DFT results

r²SCAN predicts that ZnGaON (Pmc21) has a volume of 12 Å³ per atom. r²SCAN predicts that Ba3Ir4Sn4 (I-43m) has an electron phonon coupling lambda of 0.47, a three lowest branches share of lambda of 16 %, a superconducting temperature of 0.55 K, a superconducting temperature anisotropic of 0.61 K, a superconducting temperature by McMillan's formula of 0.64 K and a superconducting temperature by Allen and Dynes formula of 0.65 K. r²SCAN gives Ni3AsS (Pmc21) (remark: elastically unstable) an elastic constant (C44) of 33.2 GPa, an elastic constant (C55) of 8.9 GPa and an elastic constant (C66) of -16.5 GPa. r2SCAN+U gives HfV2O6 (C2/m) (at T = 600 K) a frequency below which heat is carried in 100 nm grains (50%) of 77 cm-1 and a frequency below which heat is carried in 100 nm grains (90%) of 652 cm-1. r²SCAN predicts that Pd6GaSn (P4/mmm) has a reflectance (450 nm) of 62 %, a reflectance (550 nm) of 67 %, a reflectance (633 nm) of 66 % and a reflectance (650 nm) of 65 %. r²SCAN predicts that Ra4Au3 (C2/m) has an interband ε2 (0.5 eV) of 34, an interband ε2 (0.75 eV) of 28, an interband ε2 (1 eV) of 22, an interband ε2 (1.25 eV) of 19, an interband ε2 (1.5 eV) of 21 and an interband ε2 (2 eV) of 9.0. When SrTiO3 (Pm-3m) is measured, the C44 is 123.6 GPa (single crystal, 293 K, ultrasonic). vdW-DF-cx gives cubic SrTiO3 (Pm-3m) an elastic constant C33 of 347 GPa, an elastic constant C44 of 116 GPa and an elastic constant C66 of 116 GPa. r²SCAN predicts that ZnAl2SeS3 (P1) (at 600 K) has a lattice thermal conductivity within one 100 nm grain (a) of 2.8 W/(m K), a lattice thermal conductivity within one 100 nm grain (b) of 2.9 W/(m K) and a lattice thermal conductivity within one 100 nm grain (c) of 3.2 W/(m K). a thermal average over PBEsol's bands (fitted to HSE06's, with spin-orbit coupling) gives cubic boron monoarsenide (F-43m) (carriers: both) an electrons' conductivity mass on HSE06's bands of 0.293 mₑ and a holes' conductivity mass on HSE06's bands of 0.347 mₑ. r2SCAN + SOC gives HfNi3Pt4 (I4/mmm) an orbital moments (spins along a, Hf) of -0.002 μB. r²SCAN predicts that Sr3MgGeP4 (P21/c) has a net magnetic moment of 0.0 μB per atom. r2SCAN+rVV10 with HSE06 band edges predicts that a Ga-on-Cu antisite defect in chalcopyrite copper gallium ditelluride (remark: further charges may be stable) has an emission width at 300 K (hole capture at charge +1) of 0.27 eV. r²SCAN predicts that Ti6Pd5Zn (Cmmm) has a states at the Fermi level per eV per atom of its element (Ti 3d) of 1.20, a states at the Fermi level per eV per atom of its element (Pd 4d) of 0.25 and a states at the Fermi level per eV per atom of its element (Zn 3d) of 0.023. r²SCAN predicts that BaInO3 (Pm-3m) has a formation energy of -2.0 eV per atom. r²SCAN predicts that B27 iron monoboride (at T = 600 K) has a frequency below which heat is carried in 100 nm grains (50%) of 157 cm-1 and a frequency below which heat is carried in 100 nm grains (90%) of 229 cm-1. r²SCAN gives Sc3Ge2 (P4/mbm) a resistivity times mean free path along worst axis of 40.7 ×10⁻¹⁶ Ω m². r2SCAN+rVV10 gives the (101) surface of BaLaCuTe3 (Pnma) a surface semilocal electron affinity of 4.26 eV and a surface semilocal ionisation energy of 5.26 eV. r2SCAN+rVV10 predicts that AcTeF (P-6m2) has an energy above hull of 0.0 meV/atom, a cohesive energy of 5.58 eV/atom, a density of 7.85 g/cm³ and a formation energy with spin-orbit coupling of -3.164 eV/atom. BLYP gives In2STe2 (Imm2) a computed smallest direct gap of 0.806 eV. PET-OMat-S (machine-learned potential) gives LiBaInBi2 (I-4m2) a volume of 33 Å³ per atom. HSE predicts that an Ag dopant on a Zn site adjacent to a Ga dopant on a Zn site in B4 zinc monoxide has a net spin moment (charge +1) of 1 μB and a net spin moment (charge 0) of 0 μB. r²SCAN predicts that VNi6Rh2 (C2/m) has a plasma frequency of 3.97 eV, a rms Fermi velocity of 2.94 ×10⁵ m/s, a resistivity times mean free path of 10.3 ×10⁻¹⁶ Ω m², a lowest plasma frequency of 3.47 eV, a highest plasma frequency of 4.31 eV and a resistivity times mean free path along best axis of 9.12 ×10⁻¹⁶ Ω m². HSE06 + SOC predicts that holes in SiAsS (P-1) has a Seebeck coefficient at 300 K (doping 1e+18 per cm³) of 538 μV/K, a Seebeck coefficient at 300 K (doping 1e+19 per cm³) of 341 μV/K, a Seebeck coefficient at 300 K (doping 1e+20 per cm³) of 156 μV/K and a Seebeck coefficient at 300 K (doping 1e+21 per cm³) of 39 μV/K. r²SCAN gives Sc2GeSe (R-3m) a thermal expansion at 300 K (a) of 11.2 ppm/K, a thermal expansion at 300 K (b) of 11.2 ppm/K and a thermal expansion at 300 K (c) of 13.0 ppm/K. r2SCAN+rVV10 predicts that C12H10O4S2 (P-1) has a formation energy of -0.3 eV per atom. PBEsol+DMFT predicts that the (110) surface of MnFeAl (I4mm) (9.4 Å film) has a largest lasting moment of a d shell in the paramagnet of 1.637 μB, a largest instantaneous moment of a d shell of 2.540 μB and a mass enhancement of the quasiparticles of 2.446. r2SCAN+rVV10 predicts that PtGeTe (Pca21) has a volume of 21 Å³ per atom. r2SCAN+rVV10 predicts that H14SiC4N2F6 (P-1) has an energy above hull of 48 meV/atom, a cohesive energy of 4.22 eV/atom and a density of 1.81 g/cm³. r²SCAN gives U2PN2 (P-3m1) an interband ε2 (0.5 eV) of 29, an interband ε2 (0.75 eV) of 21, an interband ε2 (1 eV) of 13, an interband ε2 (1.25 eV) of 8.4, an interband ε2 (1.5 eV) of 5.9 and an interband ε2 (2 eV) of 6.6. In the lab, TaSi2 (P6222) shows a superconducting temperature of 0.35 K (on a single crystal). PBEsol + SOC predicts that hexagonal tantalum disilicide has an electron phonon coupling lambda of 0.40, a three lowest branches share of lambda of 30 %, a superconducting temperature of 0.44 K, a superconducting temperature anisotropic of 0.46 K, a superconducting temperature by McMillan's formula of 0.51 K and a superconducting temperature by Allen and Dynes formula of 0.52 K. GGA-PBEsol gives BaCaO4 (Cmme) (2 + 2 superlattice) a volume of 14 Å³ per atom. GGA-PBEsol gives RuCu (Pmma) a volume of 13 Å³ per atom.